Simulation summary

CdSe2Te3Zn4 (space group R3m) was studied in DFT (r2SCAN), where its directional harmonic mean hole mass ⟨1/mh*⟩⁻¹ equals 0.244 m₀.
Within r2SCAN+rVV10, Cu2CdSnTe4(101)/cubic ZrO2(111) is found to have an ideal work of separation (W_sep) of 0.58 J/m^2, a shortest film–substrate distance of 2.08 angstrom and an interface dipole potential step ΔV of 0.92 eV.
BaMn3Ge2 (space group P63/mmc) was studied in DFT (r2SCAN), where its K0 equals 58 GPa.
CoGeAsO6 (space group C2/c) was studied in r2SCAN+U, where its electron effective mass for density of states calculations equals 6.7 m₀, its 300 K effective density of conduction-band states NC equals 4.3e+20 per cm³, its energy of the next same-spin conduction band above the lowest conduction band equals 0.39 eV, its effective hole mass equals 3.1 m₀, its mdh* equals 4.1 m₀ and its effective density of states in the valence band at 300 K equals 2.1e+20 per cm³.
The point defect Mn_Zr in lanthanum zirconate (La2Zr2O7) (space group C2/m) was studied in r2SCAN with HSE06 band edges, where its zero-phonon energy for hole capture at a centre of charge -1 equals 2.84 eV, its lattice relaxation energy for hole capture by the -1 charge state equals 1.34 eV, its avg. phonon energy (h⁺ capture at q = -1) equals 58 meV, its classical nonradiative hole-trapping barrier (defect charge -1 before capture) equals 0.42 eV, its emission peak energy for radiative hole capture in charge state -1 equals 1.49 eV and its PL FWHM (300 K, hole capture, initial charge -1) equals 0.73 eV.
Within a learned potential, harmonic, on a structure that the potential relaxed and DFT didn't, Ba3Zn4 (space group Immm) is found to have a wavenumber of the lowest-lying q = 0 optical phonon computed with an ML potential (negative for an unstable mode) of 41 cm⁻¹, a ML-potential frequency of the top Gamma-point phonon excluding the LO shift of 134 cm⁻¹, a lowest vibrational wavenumber among modes that double the unit cell (machine-learned force field, negative when imaginary) of 19 cm⁻¹, a largest imaginary phonon frequency from a machine-learning potential (given as negative, 0 if none) of 0 cm⁻¹, a highest phonon wavenumber calculated with a machine-learning force field of 144 cm⁻¹ and a first moment of the normalised phonon DOS from a machine-learned potential of 81 cm⁻¹.
Within DFT (r2SCAN), AgMg4Sr (space group Pmma) is found to have an abs. cross section per particle volume (small sphere in water, 400–700 nm) of 16 μm²/μm³ and an abs. cross section per particle volume (small sphere in water, 700–1350 nm) of 4.4 μm²/μm³.
Within DFT (r2SCAN), IrMg3Rh2Y3 (space group P-62m) is found to have a spectral position of the reflectivity minimum of 400 nm and a reflectance R(λ_dip) of 54 %.
Within PET-OMat-S (machine-learned potential), aluminum arsenide (AlAs) (space group P4_2/mnm) (under uniaxial strain of -3.6% in the [110] direction) is found to have a directionally averaged lattice thermal conductivity κL at 300 K of 21.73 W m⁻¹ K⁻¹, a lattice thermal conductivity perpendicular to the c axis at 300 K of 17.84 W m⁻¹ K⁻¹, a c-axis lattice thermal conductivity at 300 K of 29.51 W m⁻¹ K⁻¹ and a lattice thermal conductivity (κxx + κyy + κzz)/3 at 300 K with one isotope per element of 21.73 W m⁻¹ K⁻¹. Experimentally, unstrained AlAs (F-43m) has a thermal conductivity of 91 W/(m K) (300 K, handbook value), a thermal conductivity of 0.8 W/(cm K) (300 K) and a thermal conductivity of 0.91 W/(cm K).
silver metagermanate (Ag2GeO3) (space group P2_12_12_1) was studied in r2SCAN+rVV10, where its elastic shear modulus equals 17 GPa and its modulus of elasticity in tension equals 48 GPa.
AlBN2 (space group Pm) was studied in r2SCAN+rVV10, where its cell length a equals 3.127 angstrom, its lattice constant b equals 2.780 angstrom, its cell length c equals 4.435 angstrom, its ρ equals 2.898 g/cm3, its average nearest-neighbor distance equals 1.528 angstrom and its angle between the a and c axes of the conventional cell equals 102.0 deg.
Within r2SCAN+DMFT at 600 K with a fixed double counting, paramagnetic, CGeMn3 (space group Cmcm) (double counting: fixed, bands: r2scan, kelvin: 600) is found to have an energy gap from paramagnetic DMFT of 0.0 eV, a long-lived local magnetic moment (DMFT) of 2.45 μ_B and a DMFT instantaneous local magnetic moment of 2.92 μ_B.
Within DFT-PBEsol, the point defect Ge_i (q = 0) in Ge2HfO8Ti (space group Cm) (calculated in a cell of 36 atoms) is found to have a net magnetic moment of the simulation cell (spin only) of 2 μ_B and a largest atomic spin magnetic moment of 0.493 μ_B.
Ba2InSe5Y (space group Cmc2_1) was studied in r2SCAN+rVV10, where its yttrium electric field gradient (Vzz) equals 1.76 ×10²¹ V/m², its asymmetry parameter of the electric field gradient at Y equals 0.51, its indium electric field gradient (Vzz) equals 10.0 ×10²¹ V/m², its asymmetry parameter of the electric field gradient at In equals 0.86, its unsigned quadrupole coupling constant (QCC) of In equals 187 MHz and its maximum indium nuclear quadrupole resonance (NQR) frequency equals 29.2 MHz.
CuRh4Y5 (space group P4/mmm) was studied in DFT (r2SCAN), where its interband contribution to ε2 at 3 eV equals 8.4 and its interband contribution to ε2 at 5 eV equals 9.5.
Within DFT (r2SCAN), Al3Sb3Ti4Zr6 (space group P-62m) is found to have a max. atomic moment of 0.38 μ_B, a magnetization of 0.00 T, a magnitude of the spin polarization at the Fermi level of 0.00 % and an energy gain of the FM state over the most stable alternative spin configuration of -7 meV per magnetic atom.
Within DFT (r2SCAN), OPrSbZn (space group P4/nmm) is found to have a B/G of 2.47, a longitudinal sound velocity of 3.95 km s⁻¹, a transverse speed of sound of 2.02 km s⁻¹, an average speed of sound of 2.27 km s⁻¹, a Debye temp. of 244 K and an amorphous limit of the lattice thermal conductivity of 0.58 W m⁻¹ K⁻¹.
Ga3ScZr (space group Cmcm) was studied in DFT (r2SCAN), where its ⟨V_Bader⟩(Sc) equals 12.2 Å3, its ⟨V_Bader⟩(Zr) equals 17.0 Å3 and its ⟨V_Bader⟩(Ga) equals 20.6 Å3.
Bi2CaSe4 (space group R-3m) was studied in rev-vdW-DF2, where its ρ equals 6.48 g/cm3 and its decomposition energy ΔEd (compound minus competing phases) equals 18 meV/atom.
Cl5ITl6 (space group C2/m) was studied in r2SCAN+rVV10 (remark: has imaginary modes), where its most imaginary phonon frequency equals -22 cm⁻¹, its frequency of the highest phonon mode equals 171 cm⁻¹ and its frequency of the uppermost LO branch as q → 0 equals 171 cm⁻¹.
Within r2SCAN with HSE06 band edges, the point defect Nb_W in rubidium lanthanum tungstate (RbLaW2O8) (space group C2/m) (4h position, fractional coordinates 0, 0.34, 0.5) is found to have an emission bandwidth at 300 K for electron capture by a center of charge 0 of 0.67 eV.
Within DFT (r2SCAN), AlNi2Pd (space group P4/mmm) (under uniaxial strain of -1% in the [001] direction) is found to have a volume of 12.2 Å³ per atom.
The (210) surface of PrPd4Sb2 (space group P42/mnm) was studied in DFT (r2SCAN), where its E_vac − EF equals 3.81 eV.
Within r2SCAN+rVV10, Li(100)/Rh(110), coincidence cell 3 is found to have an ideal work of separation (W_sep) of 3.13 J/m^2, a shortest film–substrate distance of 2.46 angstrom and a work function difference (Li minus Rh) of -1.57 eV.